DFT results

r2SCAN with HSE06 band edges run on Gd2S3-type Y2O3 (Pnma), C on O's site, site 4c at 0.13 0.25 0.78 (remark: further charges may be stable) finished: transition level above valence band (+4/+1) = 2.27 eV, transition level below conduction band (+4/+1) = 2.00 eV, transition level above valence band (+1/0) = 2.82 eV, transition level below conduction band (+1/0) = 1.46 eV, transition level above valence band (0/-1) = 3.16 eV, transition level below conduction band (0/-1) = 1.12 eV
r2SCAN+rVV10 run on AlPO₄ (Fddd, #70) finished: formation energy = -2.84 eV/atom; vs experimental value: AlPO4 (phase not stated): formation enthalpy = -1733.8 kJ/mol (single crystal, 298 K)
r2SCAN+rVV10 with HSE06 band edges run on Fd-3m Ca2Ta2O7(110) on Pm-3m CsAu(110) finished: valence offset (film less substrate) = -1.59 eV, conduction offset (film less substrate) = 1.05 eV
DFT (r2SCAN) run on Cs₂Rb₂K₃NaS₄ (Fmm2, #42) finished: static dielectric constant = 9.5
DFT (PBEsol) run on ScNbAs (P4/nmm), Ta substituting for Nb, 1 in 8 finished: density of states within about 0.4 eV of the Fermi level = 0.628 states/eV per atom
r2SCAN+rVV10 run on HgUO₄ (Cmmm, #65) finished: nearest neighbours (U–O) = 1.85 Å, nearest neighbours (Hg–O) = 2.05 Å
hybrid DFT (HSE06) run on CaB4O7 (Pmn21) finished: net magnetic moment = 0.00 μB/atom
DFT (r2SCAN) run on TiNbMn₂ (P4/mmm, #123) finished: interband ε2 (0.5 eV) = 35, interband ε2 (0.75 eV) = 28, interband ε2 (1 eV) = 16, interband ε2 (1.25 eV) = 19, interband ε2 (1.5 eV) = 21, interband ε2 (2 eV) = 29
PBEsol+DMFT run on HfNbMnCo(110) slab (F-43m, #216), 4.3 Å slab finished: largest lasting moment of a d shell in the paramagnet = 1.823 μB, largest instantaneous moment of a d shell = 2.608 μB, mass enhancement of the quasiparticles = 2.388
r2SCAN+rVV10 run on PtRh₃Te₈ (C2/m, #12) finished: volume = 24.2 Å³/atom
DFT (r2SCAN) run on CuMnCrS₄ (Imma, #74) finished: mean Bader basin volume (Cu) = 13.5 Å³, mean Bader basin volume (Mn) = 9.3 Å³, mean Bader basin volume (Cr) = 9.4 Å³, mean Bader basin volume (S) = 21.7 Å³
SevenNet-0 (machine-learned potential) run on NaLi₂KI₄ (I-42m, #121) finished: formation energy = -1.38 eV/atom
DFT (r2SCAN) run on La₂RhAu (R-3m, #166) finished: states at Fermi level with spin-orbit coupling = 0.47 per eV per atom
DFT (PBEsol) run on KRhSe₂ (R3m, #160) finished: lowest optical phonon at the zone centre (negative if imaginary) = 99.23 cm⁻¹
DFT (r2SCAN) run on HoFeO₃ (Pnma, #62) (remark: in its own antiferromagnetic order; 4f moments left out) finished: net magnetic moment = 0.00 μB/atom; vs experimental value: saturation moment per atom = 0.0082 μB (orthoferrite, in a saturating field, weak ferromagnetic moment of canted antiferromagnet)
r2SCAN+rVV10 run on hexagonal CrSi₂(10-10) covered by C49 ZrSi₂(010) finished: shortest distance across = 2.35 Å
DFT (r2SCAN) run on Ca₈Mg₂Sn (Immm, #71) finished: unscreened plasma energy of free electrons = 2.38 eV, least unscreened plasma energy over polarisations = 2.02 eV, lowest plasmon = 9.13 eV, plasmonic quality −ε1/ε2 at 633 nm = 0.69, sunlight absorbed by an opaque piece = 38 %, daylight through a 10 nm film = 47 %
r2SCAN+rVV10 run on TlGeBr₂Cl (Cm, #8) finished: quadrupole coupling size (Cl) = 25.1 MHz, highest NQR line (Cl) = 12.6 MHz
DFT (r2SCAN) run on MgTi₃N₄ (Cmmm, #65), neutral titanium vacancy, Wyck. 4f, frac. coords [0.25, 0.25, 0.5], Ti-rich regime finished: unrelaxed formation energy = 5.51 eV, change of net moment = 0.0 μB
r2SCAN+U run on Y₂NiPdO₆ (P2₁/c, #14), temp. 600 K finished: frequency below which heat is carried in 100 nm grains (50%) = 80 cm-1, frequency below which heat is carried in 100 nm grains (90%) = 262 cm-1
r2SCAN+rVV10 with HSE06 band edges run on tetragonal Ba₄As₂O(001)/cubic MgS(100) interface, coincidence cell 2 finished: valence offset (film less substrate) = 1.75 eV, conduction offset (film less substrate) = -0.951 eV
hybrid DFT (HSE06) run on L12 ScIr₃ (Pm-3m, #221) finished: computed band gap = 0.00 eV
r2SCAN+U shifted to the HSE06 gap run on HoCrTeO₆ (P-31c, #163) (remark: 4f levels left out) finished: onset of direct absorption at 1 per μm = 4.80 eV, computed onset above band gap = 0.32 eV, onset of direct absorption at 10 per μm = 4.98 eV, direct absorption at 589 nm = 0.00 per μm, efficiency of an ideal solar cell 0.5 μm thick by direct absorption = 0.0 %
r2SCAN+rVV10 run on Pb₅Ga₂Cl₁₂ (C2/m, #12) finished: electrons per atom (filled shells, Pb 6s) = 2.0, band centre from the valence band top (filled shells, Pb 6s) = -7.48 eV, electrons per atom (filled shells, Pb 6p) = 1.2, electrons per atom (filled shells, Ga 4s) = 1.8, band centre from the valence band top (filled shells, Ga 4s) = -2.94 eV, electrons per atom (filled shells, Ga 4p) = 1.1
DFT (r2SCAN) run on Rb2Se2O7 (C2/c) finished: rms displacement at 298 K (O, a) = 0.181 Å, rms displacement at 298 K (O, b) = 0.184 Å, rms displacement at 298 K (O, c) = 0.189 Å
DFT (r2SCAN) run on Bi₂Si₂O₇ (C2/m, #12), pressurized to 3 GPa finished: static dielectric constant = 16.4
r2SCAN+rVV10 run on Sr(SCN)₂ (C2/c, #15) finished: volume = 18.6 Å³/atom; vs experimental value: volume = 19.12 Å³/atom (diffraction)
GAM run on Hf₆AlGa₂N₃ (C2/m, #12) finished: computed band gap = 0.00 eV
HSE06+D3 run on Na₂GeTeO₆ (P-31c, #163) finished: computed least direct gap = 5.27 eV, computed band gap with spin-orbit coupling = 5.20 eV, density = 4.91 g/cm³, energy above competing phases = -53 meV/atom
r2SCAN+rVV10 run on Cs₂Yb₂SbP (P4mm, #99) finished: states at the Fermi level = 0.17 per eV per atom
r2SCAN+U run on InCrTeO₆ (P-31c, #163) finished: formation energy = -1.78 eV/atom
DFT (r2SCAN) run on Ca₂PdNbO₆ (P2₁/m, #11), temp. 300 K finished: lattice thermal conductivity = 5.2 W/(m K), isotopically pure lattice thermal conductivity = 5.2 W/(m K), lattice thermal conductivity in 100 nm grains = 3.9 W/(m K), lattice thermal diffusivity = 1.9 mm²/s, isochoric heat capacity = 2.73 MJ/(m³ K), heat capacity weighted anharmonic linewidth percent of frequency = 2.2